DFT results

| formula | space group | functional | fraction of non-O, non-H atoms dissolved or released as gas at pH 0 and 0 V [%] | Pilling–Bedworth ratio for the O-containing solids formed at pH 0 and 0 V | aqueous decomposition free energy ΔG$_{pbx}$ at 0 V and pH 0 [eV atom⁻¹] |
|---|---|---|---|---|---|
| rhombohedral lead molybdenum sulfide | #148 | a Pourbaix diagram (r²SCAN, with tabulated energies of ions and oxides) | 20 | 0.0 | 0.26 |